DFT results

Rb2CdF2Br2 (space group I4/mmm) by DFT (PBEsol) -> cell volume per atom 25.1 Å³/atom
FeNi2B (space group Pnma) by r2SCAN meta-GGA -> cell volume per atom 9.5 Å³/atom
ilmenite CdSnO3 (space group R-3), -0.75% uniaxial strain along [11-20] by r2SCAN meta-GGA -> cell volume per atom 13.0 Å³/atom
Ba8 Mo1 O32 Sr7 (space group P1) by r2SCAN meta-GGA -> cell volume per atom 16.2 Å³/atom
C1 In2 S1 (space group P-4m2) by PBE0+SOC -> cell volume per atom 20.6 Å³/atom
B2 Ir2 Nb1 (space group R3m) by r2SCAN meta-GGA -> cell volume per atom 12.5 Å³/atom
Br6 Gd1 K3 (space group C2) by r2SCAN+rVV10 -> cell volume per atom 38.6 Å³/atom
Na2In2GeS6 (space group Cc) by BEEF-vdW -> cell volume per atom 26.8 Å³/atom [expt.: volume 25.07 Å³/atom (293 K, diffraction)]
In10 Pt1 S10 (space group Pbam) by r2SCAN+rVV10 -> cell volume per atom 24.0 Å³/atom
V2NbGa2 (space group P4/mbm), -0.8% uniaxial strain along [110] by r2SCAN meta-GGA -> cell volume per atom 14.8 Å³/atom
AgSnF6 (space group P-1) by HSE06 hybrid DFT -> cell volume per atom 16.3 Å³/atom [expt.: volume 14.73 Å³/atom (diffraction)]
Cl5 Co1 Fr3 (space group I4/mcm) by r2SCAN+U+rVV10 -> cell volume per atom 34.9 Å³/atom